Computed values

Formula  Symmetry  Theory  Luminescence energy of divalent manganese [eV]
cadmium tetrabromoaluminate  Pc  a hybrid's calculation of manganese's light (HSE06 ΔSCF on r2SCAN+U's structure, scaled to measurement)  2.08
LaMgO$_6$SbSr  P2$_1$  a hybrid's calculation of manganese's light (HSE06 ΔSCF on r2SCAN+U's structure, scaled to measurement)  1.89